Laboratory data

ThO2 (Fm-3m, Z = 4, 298 K) by measurement -> cell volume 175.2 Å³
LiNdP4O12 (C2/c, Z = 4, diffraction) by measurement -> cell volume 914.1 Å³
K2Mg2C6S6N6O3 (P63cm, Z = 2, 293 K, diffraction) by measurement -> cell volume 1176 Å³
RbMn4P3O12 (Pnnm, 80 atoms per cell, diffraction) by measurement -> cell volume 1065 Å³
YV6Sn6 (MgFe6Ge6-type hexagonal, P6/mmm, Z = 1, single crystal, 300 K, single-crystal X-ray diffraction) by measurement -> cell volume 241.9 Å³
ErAl2 (Fd-3m, Z = 8, powder) by measurement -> cell volume 473.6 Å³
K3ZnH5 (I4/mcm, Z = 4, diffraction) by measurement -> cell volume 641.9 Å³
(UOS)4LuS (I4/mmm, 28 atoms per cell) by measurement -> cell volume 494.2 Å³
W5Ge3 (D8l Cr5B3-type, I4/mcm, Z = 4, high-pressure synthesised phase) by measurement -> cell volume 457.8 Å³
CdSm (CsCl type, Pm-3m, 2 atoms per cell, 298 K) by measurement -> cell volume 53.97 Å³
Ti(CoO2)2 (alloy, Fd-3m, 56 atoms per cell, 295 K, powder X-ray diffraction) by measurement -> cell volume 604.2 Å³
Ti5Si3 (hexagonal, P63/mcm, 16 atoms per cell) by measurement -> cell volume 246.8 Å³